We ran HSE06 on hexagonal Er2Cs3I9 (P6_3/mmc, #194) (remark: 4f levels left out) and found that its computed minimum direct band gap is 3.54 eV, its computed E_g^SOC is 3.34 eV and its computed minimum direct band gap with spin-orbit coupling is 3.34 eV.
We ran HSE06 on monoclinic CoFe3P4O16 (Pm, #6) and found that its computed minimum direct band gap is 2.81 eV.
When orthorhombic Cu3TaPo2Se2 (Cmm2, #35) is calculated with r2SCAN+rVV10, the computed minimum direct band gap is 1.49 eV and the computed E_g^SOC is 0.82 eV.
When orthorhombic Ta3AgO8 (Ibam, #72) is calculated with HSE06, the computed minimum direct band gap is 3.71 eV.
We ran HSE06 on trigonal Hg5SeS4 (P3m1, #156) and found that its computed minimum direct band gap is 0.08 eV and its computed E_g^SOC is 0.00 eV.
We ran HSE06 on monoclinic C12H16Cl3N8Ru (C2/c, #15) and found that its computed minimum direct band gap is 2.06 eV.
We ran r2SCAN on rhombohedral Ta3LaBa3O12 (R3m, #160) and found that its computed minimum direct band gap is 3.81 eV and its computed E_g^SOC is 3.70 eV.
When trigonal Sb4SiTe7 (P-3m1, #164) is calculated with HSE06, the computed minimum direct band gap is 0.53 eV.
When CsNa2Cd2F7 (I4/mmm) is calculated with HSE06, the computed minimum direct band gap is 6.89 eV and the computed E_g^SOC is 5.50 eV.
We ran HSE06 on monoclinic TmI3 (C2/m, #12) (remark: 4f levels left out) and found that its computed minimum direct band gap is 3.64 eV, its computed E_g^SOC is 3.32 eV and its computed minimum direct band gap with spin-orbit coupling is 3.50 eV.
When BaAg2MgV2O8 (P-3) is calculated with HSE06, the computed minimum direct band gap is 4.54 eV and the computed E_g^SOC is 4.38 eV.
When P3N5 (P21/c) is calculated with HSE06, the computed minimum direct band gap is 4.45 eV.
When triclinic C7H14Cl2N4O2Zn (P-1, #2) is calculated with HSE06, the computed minimum direct band gap is 5.79 eV and the computed E_g^SOC is 5.76 eV.
We ran HSE06 on Tl2BaRuF8 (P2/m) and found that its computed minimum direct band gap is 2.65 eV.
We ran r2SCAN on cubic IrNiTaMg (F-43m, #216) and found that its computed minimum direct band gap is 0.38 eV and its computed E_g^SOC is 0.00 eV.
When monoclinic KCsSb2O4 (C2, #5) is calculated with HSE06, the computed minimum direct band gap is 3.42 eV, the computed E_g^SOC is 3.35 eV and the computed minimum direct band gap with spin-orbit coupling is 3.41 eV.
When monoclinic Rb2Te5 (C2/m, #12) is calculated with HSE06, the computed minimum direct band gap is 1.09 eV, the computed E_g^SOC is 0.75 eV and the computed minimum direct band gap with spin-orbit coupling is 1.04 eV.
We ran HSE06 on Ag2PbPuCl8 (P-1) and found that its computed minimum direct band gap is 0.90 eV.
When monoclinic AmCrI6 (C2/m, #12) is calculated with HSE06, the computed minimum direct band gap is 1.45 eV.
We ran HSE06 on trigonal RuZnAgF6 (P-31c, #163) and found that its computed minimum direct band gap is 2.67 eV.
We ran HSE06 on monoclinic Gd(C2O4)Cl·3H2O (P2_1/c, #14) and found that its computed minimum direct band gap is 5.08 eV.
We ran HSE06 on monoclinic BeCN2 (Cc, #9) and found that its computed minimum direct band gap is 5.14 eV.
We ran HSE06 on Ga2Ti2O7 (P-1) and found that its computed minimum direct band gap is 4.47 eV.
When alpha-AlLi3F6 is calculated with HSE06, the computed minimum direct band gap is 10.70 eV and the computed E_g^SOC is 10.70 eV.
When monoclinic AuBaSbSe3 (P2_1/m, #11) is calculated with HSE06, the computed minimum direct band gap is 1.06 eV, the computed E_g^SOC is 0.85 eV and the computed minimum direct band gap with spin-orbit coupling is 0.95 eV.
We ran HSE06 on trigonal GdLa2O4 (P-3m1, #164) and found that its computed minimum direct band gap is 1.39 eV.
We ran HSE06 on tetragonal TaInPdO6 (P4_2nm, #102) and found that its computed minimum direct band gap is 2.61 eV, its computed E_g^SOC is 2.48 eV and its computed minimum direct band gap with spin-orbit coupling is 2.63 eV.
When orthorhombic VMg2O3 (Fddd, #70) is calculated with HSE06, the computed minimum direct band gap is 3.41 eV, the density is 4.31 g cm⁻³ and the formation energy with respect to competing phases is -9 meV per atom.
Experimentally, Rb2TeI6 (P4/mnc) has an optical gap of 1.43 eV (optical). We ran HSE06 on tetragonal Rb2TeI6 (P4/mnc) and found that its computed minimum direct band gap is 2.32 eV, its computed E_g^SOC is 1.76 eV and its computed minimum direct band gap with spin-orbit coupling is 1.99 eV.
We ran r2SCAN+rVV10 on triclinic C18H13ClN2O (P-1, #2) and found that its computed minimum direct band gap is 1.53 eV.
When monoclinic K3SrP2O8 (C2/m, #12) is calculated with HSE06, the computed minimum direct band gap is 1.93 eV.
When orthorhombic MoUIn2O8 (Cmmm, #65) is calculated with HSE06, the computed minimum direct band gap is 1.28 eV.